Zr2RhZn (space group No. 123) by r2SCAN => field gradient Vzz (Zn) 1.44 ×10²¹ V/m², field gradient's asymmetry (Zn) 0.00, quadrupole coupling size (Zn) 4.24 MHz, highest NQR line (Zn) 1.27 MHz
KSrRhO3 (space group No. 12) by r2SCAN => mean field temperature 372 K, Curie Weiss temperature 265 K
Ba2Hg (space group No. 139) by the RPA on formation and cohesion (on r2SCAN's orbitals) => cohesive energy by the RPA 1.73 eV per atom
MgAg3Au2 (space group No. 65) by r2SCAN => absorption of a small sphere in water (400 to 700 nm) 32 μm²/μm³, absorption of a small sphere in water (700 to 1350 nm) 1.1 μm²/μm³
Fe2TiIn (space group No. 123) by r2SCAN + SOC => magnetic anisotropy constant 1.76 MJ/m³, magnetic anisotropy energy 0.33 meV per magnetic atom, magnetic anisotropy field 6.4 T, magnetic hardness parameter 2.17, bound on the energy product 93 kJ/m³, spin magnetisation 0.69 T
Sr2YUS6 (space group No. 14) by r2SCAN+rVV10 => sizes of spin moments (with spin-orbit coupling, U) 1.07 μB
FrY3F10 (space group No. 225) by r2SCAN shifted to the HSE06 gap => onset of direct absorption at 10 per μm 10.09 eV, direct absorption at 589 nm 0.00 per μm, efficiency of an ideal solar cell 0.5 μm thick by direct absorption 0.0 %
SrZrN2 (space group P4/nmm) by MGGAC => calculated band gap 1.90 eV
Ni2CrSe6 (space group C2/m) by r2SCAN+rVV10 => electrons per atom (filled shells, Ni 3d) 8.6, band centre from the Fermi level (filled shells, Ni 3d) -2.86 eV, electrons per atom (filled shells, Cr 3d) 4.8, band centre from the Fermi level (filled shells, Cr 3d) -2.10 eV, electrons per atom (filled shells, Se 4p) 4.4, band centre from the Fermi level (filled shells, Se 4p) -3.21 eV
BaZnCr2O8 (space group No. 148) by r2SCAN => elastic constant (C15) -1.0 GPa
NbMoRh6 (space group No. 187) by r2SCAN => formation energy -0.42 eV/atom
Cu2MgSiSe3S (space group No. 8) by r2SCAN => largest shear thickness coupling k2 0.9 %, largest clamped film e31f 0.23 C/m², largest harvesting figure 0.7 GPa
Y2WO3(SeO3)3 (space group P-1) by r2SCAN => energy above hull 0.0 meV/atom, cohesive energy 5.32 eV/atom, density 5.54 g/cm³, formation energy with spin-orbit coupling -2.104 eV/atom
TaRuN (space group No. 129) by MACE-MPA-0 (machine-learned potential) (remark: doubtful: it relaxed to a cell whose proportions differ from the given one's by over 8%) => volume 12.3 Å³/atom
Li2MnV(PO4)2 (space group No. 11) by r2SCAN => density 3.48 g/cm³, energy above competing phases 21 meV/atom, cohesive energy 5.35 eV/atom
La4SnSe3 (space group No. 139), -0.8% uniaxial strain along [100] by PBEsol => lowest optical phonon at the zone centre (negative if imaginary) 64.83 cm⁻¹
Ba5Mg2 (space group No. 72) by r2SCAN => log moment slope with log volume 0.47
La2Ni2ZnGa3 (space group No. 65) by r2SCAN => reflectance (450 nm) 48 %, reflectance (550 nm) 49 %, reflectance (633 nm) 51 %, reflectance (650 nm) 52 %
Ba2Pt6GeAs (space group No. 166) by r2SCAN => bulk modulus 118 GPa
YbPdAl (space group Pnma) by r2SCAN => width of hyperbolic range 0.00 eV, mean interband ε2 from 800 to 2500 nm 47
Rb2TlNp2O7 (space group P-1) by r2SCAN+U => nearest neighbours (Np–O) 1.91 Å, nearest neighbours (Rb–O) 2.85 Å, nearest neighbours (Tl–O) 3.04 Å
SrPdF5 (space group No. 15) by r2SCAN (remark: without LO-TO splitting) => highest zone-center phonon frequency 591 cm-1
InGa3As2Sb2 (space group No. 160), +1.5% biaxial strain in the (11-20) plane by PET-OMat-S (machine-learned potential) => lowest optical phonon at the zone centre (negative if imaginary) 29.00 cm⁻¹
Sr3AgHBrF3 (space group No. 44) by HSEsol => volume 20.3 Å³/atom
Mg3Ni3MnO8 (space group R-3m), at 600 K by r2SCAN+U => lattice thermal conductivity within one 100 nm grain (a) 4.6 W/(m K), lattice thermal conductivity within one 100 nm grain (b) 4.6 W/(m K), lattice thermal conductivity within one 100 nm grain (c) 5.1 W/(m K)
VCoAl2 (space group No. 123) by r2SCAN => absorption of a small sphere in water (400 to 700 nm) 17 μm²/μm³, absorption of a small sphere in water (700 to 1350 nm) 5.5 μm²/μm³
SnMo6Se8 Chevrel phase, 119Sn Mössbauer spectrum by r2SCAN => isomer shift against CaSnO3 or SnO2 (Sn) 3.85 mm/s, quadrupole splitting (Sn) 0.67 mm/s, field gradient Vzz (Sn) -8.10 ×10²¹ V/m², field gradient's asymmetry (Sn) 0.00
LaWB4 (space group Pbam), (100) surface by PBEsol => surface energy 2.39 J/m2
KLiRhF5 (space group No. 15) by HSE06 => calculated least direct gap 3.56 eV, calculated band gap with spin-orbit coupling 3.51 eV
Au3In on InGaP2(001) by r2SCAN => interface energy 0.28 J/m²
CsAu4 (space group No. 69), (012) surface by r2SCAN+rVV10 (remark: perhaps lowered by a distortion) => surface energy 0.51 J/m2
HP1-SiS2 by r2SCAN+D3(BJ) (remark: without LO-TO splitting) => highest zone-center phonon frequency 606 cm-1; vs expt.: SiS2 (bulk chain structure of edge-sharing tetrahedra, Ibam): highest zone-centre phonon = 630 cm⁻¹ (Raman)